Simulation summary

| compound | space group | theory | result | experiment |
|---|---|---|---|---|
| Np2Pt3Si4 | Amm2 | r²SCAN | computed E_g 0.00 eV | - |
| SnLa2 | I4/mcm | r2SCAN+rVV10 | density 6.37 g/cc; signed distance to the hull of all other phases (positive above) 66 meV per atom; crystal binding energy relative to isolated atoms 4.66 eV/atom; DOS at the Fermi level 0.70 per eV per atom | - |
| NO3Cl | P212121 | HSE06+D3 | computed E_g 5.20 eV | - |
| half-Heusler TiNiSn | F-43m | GGA-PBE | hole conductivity effective mass (directional harmonic mean) 0.928 m_e | - |
| NbTi3N4 | Pm-3m | r²SCAN | mean atomic volume 9.8 Å³/atom | - |
| calcium neptunate (CaNpO4) | R-3m | GGA-PBE | largest atomic magnetic moment 0.97 μ_B; magnetic polarization J 0.15 T; magnitude of the spin polarisation P at the Fermi energy 100 %; energy of the lowest non-ferromagnetic order relative to the ferromagnetic state 1 meV per magnetic atom | - |
| Mn2SrSb2 | P-3m1 | HSE | computed E_g^dir 2.02 eV | - |
| Sr2SiS4 | P21/m | HSE | computed E_g^dir 4.16 eV | optical gap 4.35 eV (roughly, the onset of absorption, at an unstated temperature, by diffuse reflectance, on a powder) |